Calculations on Ba3BiZr2O9 (space group P-3m1) with r2SCAN yield an energy above hull of 50 meV/atom, a cohesive energy of 6.04 eV/atom, a states at Fermi level of 0.03 per eV per atom, an unenhanced Sommerfeld coefficient of 0.9 mJ/(mol K²), a density of 6.76 g/cm³ and a formation energy with spin-orbit coupling of -2.979 eV/atom.

Calculations on rocksalt yttrium antimonide (YSb) (space group Fm-3m) with r2SCAN+rVV10 yield an energy above hull of 0.0 meV/atom, a cohesive energy of 4.97 eV/atom, a states at Fermi level of 0.11 per eV per atom, an unenhanced Sommerfeld coefficient of 0.52 mJ/(mol K²), a density of 5.92 g/cm³ and a formation energy with spin-orbit coupling of -1.408 eV/atom. In experiments on it, the cohesive energy is 911 kJ/mol, or 4.72 eV per atom (heats of formation), the density is 5.97 g/cm³ (cubic) and the formation enthalpy is -249.3 kJ/mol, or -1.292 eV/atom (powder, high-temperature direct synthesis calorimetry).

Calculations on CdIrCl6 (space group C2) with r2SCAN+rVV10 yield an energy above hull of 0.0 meV/atom, a cohesive energy of 3.05 eV/atom, a states at Fermi level of 0.56 per eV per atom, an unenhanced Sommerfeld coefficient of 10.56 mJ/(mol K²), a density of 4.41 g/cm³ and a formation energy with spin-orbit coupling of -0.973 eV/atom.

Calculations on Ba6Mg5Zn (space group Cmmm) with r2SCAN yield an energy above hull of 37 meV/atom, a cohesive energy of 1.91 eV/atom, a states at Fermi level of 0.81 per eV per atom, an unenhanced Sommerfeld coefficient of 22.9 mJ/(mol K²) and a density of 3.45 g/cm³.

Calculations on MgPt2Au (space group P4/mmm) with r2SCAN yield an energy above hull of 24 meV/atom, a cohesive energy of 4.68 eV/atom, a states at Fermi level of 0.58 per eV per atom, an unenhanced Sommerfeld coefficient of 5.44 mJ/(mol K²), a density of 16.07 g/cm³ and a formation energy with spin-orbit coupling of -0.538 eV/atom.

With r2SCAN+rVV10, we obtain for CuNb4Te2Se6 (space group C2/m) an energy above hull of 42 meV/atom, a cohesive energy of 4.84 eV/atom, a states at Fermi level of 0.45 per eV per atom, an unenhanced Sommerfeld coefficient of 13.9 mJ/(mol K²), a density of 6.76 g/cm³ and a formation energy with spin-orbit coupling of -0.809 eV/atom.

Calculations on La4CoBi (space group C2/c) with r2SCAN yield an energy above hull of 96 meV/atom, a cohesive energy of 4.19 eV/atom, a states at Fermi level of 0.72 per eV per atom, an unenhanced Sommerfeld coefficient of 10.20 mJ/(mol K²), a density of 7.24 g/cm³ and a formation energy with spin-orbit coupling of -0.391 eV/atom.

With r2SCAN, we obtain for CsMo3S3 (space group P6_3/m) an energy above hull of 0.0 meV/atom, a cohesive energy of 4.75 eV/atom, a states at Fermi level of 0.008 per eV per atom, an unenhanced Sommerfeld coefficient of 0.133 mJ/(mol K²) and a density of 5.05 g/cm³.

With r2SCAN+rVV10, we obtain for YZrSb2 (space group R-3m) an energy above hull of 65 meV/atom, a cohesive energy of 5.03 eV/atom, a states at Fermi level of 0.56 per eV per atom, an unenhanced Sommerfeld coefficient of 5.24 mJ/(mol K²), a density of 6.55 g/cm³ and a formation energy with spin-orbit coupling of -1.058 eV/atom.

Calculations on ordered MnGa0.25Al0.75 (space group Pmmm) with r2SCAN yield an energy above hull of 0.0 meV/atom, a cohesive energy of 3.62 eV/atom, a states at Fermi level of 0.35 per eV per atom, an unenhanced Sommerfeld coefficient of 1.66 mJ/(mol K²) and a density of 5.51 g/cm³.

Calculations on CeEuTe6 (space group Amm2) with r2SCAN+rVV10 yield an energy above hull of 13 meV/atom, a cohesive energy of 3.80 eV/atom, a states at Fermi level of 0.77 per eV per atom, an unenhanced Sommerfeld coefficient of 14.56 mJ/(mol K²), a density of 7.02 g/cm³ and a formation energy with spin-orbit coupling of -1.080 eV/atom.

With r2SCAN, we obtain for Mo3CrRh6 (space group P21/m) an energy above hull of 34 meV/atom, a cohesive energy of 5.50 eV/atom, a states at Fermi level of 0.68 per eV per atom, an unenhanced Sommerfeld coefficient of 16.0 mJ/(mol K²) and a density of 11.28 g/cm³.

With r2SCAN, we obtain for Ta3Mo13 (space group Amm2) an energy above hull of 10 meV/atom, a cohesive energy of 6.16 eV/atom, a states at Fermi level of 0.51 per eV per atom, an unenhanced Sommerfeld coefficient of 19.0 mJ/(mol K²), a density of 11.6 g/cm³ and a formation energy with spin-orbit coupling of -0.101 eV/atom.

With r2SCAN, we obtain for La2Ir9B6 (space group P6/mmm) an energy above hull of 0.0 meV/atom, a cohesive energy of 7.08 eV/atom, a states at Fermi level of 0.22 per eV per atom, an unenhanced Sommerfeld coefficient of 8.7 mJ/(mol K²), a density of 14.29 g/cm³ and a formation energy with spin-orbit coupling of -0.640 eV/atom.

Calculations on La2PdPt3Si4 (space group P-4m2) with r2SCAN yield an energy above hull of 0.0 meV/atom, a cohesive energy of 5.92 eV/atom, a states at Fermi level of 0.49 per eV per atom, an unenhanced Sommerfeld coefficient of 11.5 mJ/(mol K²), a density of 9.82 g/cm³ and a formation energy with spin-orbit coupling of -1.149 eV/atom.

With r2SCAN, we obtain for CrFe2CoP2 (space group Pmc2_1) an energy above hull of 40 meV/atom, a cohesive energy of 4.48 eV/atom, a states at Fermi level of 0.43 per eV per atom, an unenhanced Sommerfeld coefficient of 6.06 mJ/(mol K²) and a density of 6.94 g/cm³.

Calculations on Hf2CuGa3 (space group R-3m) with r2SCAN yield an energy above hull of 40 meV/atom, a cohesive energy of 4.64 eV/atom, a states at Fermi level of 0.51 per eV per atom, an unenhanced Sommerfeld coefficient of 7.26 mJ/(mol K²), a density of 10.9 g/cm³ and a formation energy with spin-orbit coupling of -0.449 eV/atom.

With r2SCAN+rVV10, we obtain for Ca2CeN2 (space group R-3m) an energy above hull of 6 meV/atom, a cohesive energy of 4.93 eV/atom, a states at Fermi level of 0.58 per eV per atom, an unenhanced Sommerfeld coefficient of 6.80 mJ/(mol K²) and a density of 4.04 g/cm³.

With r2SCAN, we obtain for Ti6RhZn5 (space group Immm) an energy above hull of 63 meV/atom, a cohesive energy of 3.72 eV/atom, a states at Fermi level of 0.55 per eV per atom, an unenhanced Sommerfeld coefficient of 15.5 mJ/(mol K²) and a density of 6.52 g/cm³.

Calculations on Sc3Mg3PdGe2 (space group P-62m) with r2SCAN yield an energy above hull of 0.0 meV/atom, a cohesive energy of 3.95 eV/atom, a states at Fermi level of 0.25 per eV per atom, an unenhanced Sommerfeld coefficient of 5.22 mJ/(mol K²) and a density of 4.41 g/cm³.

With r2SCAN, we obtain for Hf5MnSn2 (space group I4/mcm) an energy above hull of 0.0 meV/atom, a cohesive energy of 5.54 eV/atom, a states at Fermi level of 0.59 per eV per atom, an unenhanced Sommerfeld coefficient of 11.04 mJ/(mol K²), a density of 11.75 g/cm³ and a formation energy with spin-orbit coupling of -0.344 eV/atom.

Calculations on Ba2CoPdO6 (space group C2/m) with r2SCAN+U yield an energy above hull of 50 meV/atom, a states at Fermi level of 0.42 per eV per atom, an unenhanced Sommerfeld coefficient of 9.9 mJ/(mol K²) and a density of 6.61 g/cm³.

With r2SCAN, we obtain for Y2Sc6Zr (space group P-62m) an energy above hull of 80 meV/atom, a cohesive energy of 4.16 eV/atom, a states at Fermi level of 1.20 per eV per atom, an unenhanced Sommerfeld coefficient of 25.56 mJ/(mol K²) and a density of 3.78 g/cm³.

With r2SCAN, we obtain for Sc12Co6Te (space group Im-3) an energy above hull of 53 meV/atom, a cohesive energy of 4.44 eV/atom, a states at Fermi level of 0.58 per eV per atom, an unenhanced Sommerfeld coefficient of 25.8 mJ/(mol K²), a density of 4.65 g/cm³ and a formation energy with spin-orbit coupling of -0.281 eV/atom.

Calculations on Ba3Zn4Al2 (space group C2/m) with r2SCAN yield an energy above hull of 12 meV/atom, a cohesive energy of 2.38 eV/atom, a states at Fermi level of 0.60 per eV per atom, an unenhanced Sommerfeld coefficient of 12.78 mJ/(mol K²) and a density of 4.78 g/cm³.

Calculations on YbIn2O(BO3)2 (space group C2) with r2SCAN yield an energy above hull of 190 meV/atom, a cohesive energy of 5.59 eV/atom, a states at Fermi level of 0.50 per eV per atom, an unenhanced Sommerfeld coefficient of 14.3 mJ/(mol K²), a density of 5.11 g/cm³ and a formation energy with spin-orbit coupling of -2.336 eV/atom.

With r2SCAN, we obtain for Zr4PdZn (space group I422) an energy above hull of 25 meV/atom, a cohesive energy of 5.06 eV/atom, a states at Fermi level of 0.97 per eV per atom, an unenhanced Sommerfeld coefficient of 13.68 mJ/(mol K²) and a density of 7.40 g/cm³.

With r2SCAN, we obtain for Sc2HfCo5B2 (space group P4/mbm) an energy above hull of 36 meV/atom, a cohesive energy of 5.49 eV/atom, a states at Fermi level of 0.21 per eV per atom, an unenhanced Sommerfeld coefficient of 4.9 mJ/(mol K²), a density of 8.11 g/cm³ and a formation energy with spin-orbit coupling of -0.453 eV/atom.

Calculations on Sr2Ca3As3 (space group P6_3/mcm) with r2SCAN+rVV10 yield an energy above hull of 18 meV/atom, a cohesive energy of 3.76 eV/atom, a states at Fermi level of 0.09 per eV per atom, an unenhanced Sommerfeld coefficient of 1.68 mJ/(mol K²) and a density of 3.77 g/cm³.

Calculations on Sr3Zn7Ga4 (space group C2/m) with r2SCAN yield an energy above hull of 88 meV/atom, a cohesive energy of 2.24 eV/atom, a states at Fermi level of 0.33 per eV per atom, an unenhanced Sommerfeld coefficient of 11.1 mJ/(mol K²) and a density of 5.90 g/cm³.

Calculations on Mn2FeSi (space group Pmmm) with r2SCAN yield an energy above hull of 52 meV/atom, a cohesive energy of 4.17 eV/atom, a states at Fermi level of 0.47 per eV per atom, an unenhanced Sommerfeld coefficient of 4.44 mJ/(mol K²) and a density of 6.63 g/cm³.

Calculations on CeTb3N4 (space group P2/c) with r2SCAN yield an energy above hull of 4 meV/atom, a states at Fermi level of 0.41 per eV per atom, an unenhanced Sommerfeld coefficient of 7.76 mJ/(mol K²) and a density of 9.17 g/cm³.